2H-zinc selenide by r2SCANh -> calculated direct band gap 2.629 eV [experiment: band gap = 2.87 eV (at 15 K, by transmission spectroscopy, on a single crystal)]
Tl4TbLi3 in Im-3m, no. 229 by PBEsol, quasi-harmonic to first order -> average linear thermal expansion coefficient at room temperature (PBEsol) 22.3 ×10⁻⁶ K⁻¹, GGA-PBEsol mean Grüneisen coefficient at room temperature 1.52, isochoric thermal pressure coefficient at room temperature calculated with the PBEsol functional 2.69 MPa/K
Si: silicon with 3 Cu added and 1 Si removed, in charge state +1, structure 7ec893 by DFT-r2SCAN -> ΔE vs. initial structure -1.45 eV
cubic zirconium monophosphide by isotropic Eliashberg theory in PBEsol -> superconducting transition temperature from isotropic Eliashberg theory 3.8 K
Ag3Nd2Rb3O6 in R-3, no. 148 by DFT-HSE06 (remark: 4f levels left out) -> calculated Eg 3.77 eV
Bi2AuLi5 in I-42d, no. 122 by r2SCAN+rVV10 -> E_f -0.52 eV/atom
TlAg4CuSe3 in C2/m by DFT-r2SCAN -> magnetic moment 0.00 μ_B/atom
half-Heusler lithium zinc phosphide by at 0 K, r2SCAN -> maximum rij^S 4.35 pm/V, maximum n³r (clamped) 113.0 pm/V, clamped (n³r/ε)_max with ε along the field 7.97 pm/V
Pb5Cr2V2O16 in C2 by DFT-HSE06 -> calculated Eg 3.30 eV
Sn2HfS5Se in Cm, no. 8, freestanding sheet, layer count 2 by PBE+D3(BJ) -> mean nearest-neighbor separation 2.578 Å, thickness excluding van der Waals radii 9.021 Å, mean interlayer d-spacing 5.902 Å
MoSiO4 in I4_1/amd, no. 141, spin polarisation off by DFT-r2SCAN -> E_f -2.18 eV/atom
ZnCN2 in Fdd2, temperature: 300 by r2SCAN+rVV10 -> r2SCAN Boltzmann-transport lattice thermal conductivity κl along the best-conducting direction at room temperature 15.21 W m⁻¹ K⁻¹, lowest directional κL at room temperature (r2SCAN, phonon BTE) 7.16 W m⁻¹ K⁻¹, κL anisotropy (max/min) at room temperature from the r²SCAN phonon BTE 2.12, Tr(κL)/3 of the isotopically pure material at room temperature (BTE, r2SCAN functional) 11.35 W m⁻¹ K⁻¹, average frequency-normalised phonon linewidth at room temperature (Boltzmann transport, r2SCAN) 1.7 %, proportion of κL due to wave-like phonon tunnelling at room temperature (Boltzmann equation, r2SCAN) 2 %
RuTiAs in P-62m, no. 189 by DFT-r2SCAN -> average volume per atom 14.9 Å3/atom
GaSi3P in R3m, no. 160 by DFT-r2SCAN -> largest principal effective mass of holes 0.60 mₑ, splitting between the top two valence bands at the VBM 0.03 eV, minimum CB to CB+1 separation ΔE_min around the CBM 0.20 eV, minimum VB1–VB2 splitting over states near the VBM 0.00 eV, energy separation between the CBM and the opposite-spin conduction band edge 0.00 eV, depth of the highest opposite-spin valence state below the valence band maximum 0.00 eV
InGaP2 in P3m1, -3% biaxial strain in the (0001) plane by DFT-PBEsol -> strain component in the direction normal to (0001) 1.482 %
NaMnAs in P4/nmm by DFT-r2SCAN -> mass per unit volume 4.13 g/cm^3, energy above the convex hull of competing phases -173 meV/atom, cohesion energy 3.07 eV/atom [experiment: density = 4.09 g/cm³ (Cu2Sb type, measured density)]
TlPd6Y in Fm-3m, no. 225 by DFT-r2SCAN -> modulus of rigidity 44 GPa, elastic modulus 121 GPa
Heusler SnPd2Tm by DFT-PBE -> incompressibility 113 GPa
Sn2CuRh3 in P-3m1, no. 164 by DFT-r2SCAN -> magnetic moment 0.00 μ_B/atom
ordered Mg0.5Zn0.5Te in P-4m2, no. 115 by PBE+D3 -> E_mix (ref. ZnTe and MgTe, both F-43m) 17.34 meV/atom
NiK2Rb2H4 in I4/mmm, no. 139 by DFT-HSE06 -> calculated Eg (direct) 0.97 eV
CdInGaS4 in R3m by HSE06+D3 -> E_f -0.71 eV/atom
chernovite-(Y) (yttrium arsenate) by DFT-PBEsol -> polycrystalline shear modulus in the Voigt-Reuss-Hill approximation 56.02 GPa, E_VRH 147.7 GPa, C11 236.8 GPa, C12 43.46 GPa, C13 93.00 GPa
ZnCuCa in Pnma, no. 62 by DFT-PBEsol -> magnetic moment 0.00 μ_B/atom
CaTe3 in P2_1/m, no. 11 by optB86b-vdW -> E_f -0.73 eV/atom
scandium oxychloride in Pmmn, no. 59 by rev-vdW-DF2 -> mass per unit volume 2.87 g/cm^3, energy above the convex hull of competing phases 14 meV/atom
SnCr3N in Pm-3m, no. 221 by DFT-PBE -> magnetic moment 0.00 μ_B/atom
Cu2NiMn2 in I4/mmm, no. 139 by DFT-r2SCAN -> magnetic moment 1.76 μ_B/atom
VNi8S8 in Fm-3m, no. 225 by DFT-r2SCAN -> calculated Eg 0.00 eV
antifluorite lithium selenide, 2 GPa by DFT-PBEsol -> lattice parameter along the a axis 5.877 Å, mass per unit volume 3.038 g/cm^3, mean nearest-neighbor separation 2.545 Å, shortest Li–neighbor distance in the first coordination shell 2.545 Å, longest center-to-vertex distance in the Li coordination polyhedron 2.545 Å, relative change in volume ΔV/V0 -4.956 % [experiment: Li2Se (Fm-3m) at ambient pressure: a = 6.017 Å (295 K); Li2Se (fluorite, Fm-3m) at ambient pressure: density = 2.83 g/cm³ (X-ray)]
InAu2Pa2 in P4/mbm, no. 127 by DFT-r2SCAN -> mass per unit volume 13.28 g/cm^3, energy above the convex hull of competing phases 81 meV/atom, cohesion energy 4.74 eV/atom, DOS(EF) 0.95 per eV per atom
Pb2Fe3O6Br in P-1 by r2SCAN+U -> calculated Eg (direct) 2.21 eV